Cu2HgSnSSe3 (No. 8); HISS+SOC; volume: 23.6 Å³/atom
Ca2MgPt4Al3 (No. 115); DFT-r2SCAN; volume: 18.9 Å³/atom
SrSWO6 (P3); rMS-RPBEl; volume: 15.6 Å³/atom
BaPdGe2 (R-3m); DFT-r2SCAN; volume: 23.9 Å³/atom
C7H8N6O2S (No. 2); r2SCAN+rVV10; volume: 9.8 Å³/atom; vs measured: volume = 10.57 Å³/atom (296 K, diffraction)
ZrPdGe (No. 62); r2SCAN+SOC; volume: 17.1 Å³/atom
Zn2SiO4 (zinc silicate) (No. 121), uniaxial strain ε = -0.5% along [001]; LDA+U; volume: 11.1 Å³/atom; vs measured: unstrained Zn2SiO4 (R-3): volume = 12.52 Å³/atom (diffraction)
TiCo6As4 (P-6m2); DFT-r2SCAN; volume: 12.6 Å³/atom
KSrTi2O6 (No. 123); OFR2; volume: 11.9 Å³/atom
Zr2N2Te (No. 164); r2SCAN+rVV10; volume: 16.6 Å³/atom
Ga3Al3P2Sb4 (No. 8); DFT-PBEsol; volume: 25.8 Å³/atom
Ga2AlAs3 (Cmc21); DFT-PBEsol; volume: 23.0 Å³/atom
green phase Y211; DFT-HSE06; volume: 13.6 Å³/atom; vs measured: volume = 13.65 Å³/atom (diffraction)
CrRu2 (No. 63); DFT-r2SCAN; volume: 13.3 Å³/atom
ordered SrPb2Sb1.5As0.5 (No. 8); AM05; volume: 33.6 Å³/atom
LaRuPtGe2 (No. 129); DFT-r2SCAN; volume: 19.0 Å³/atom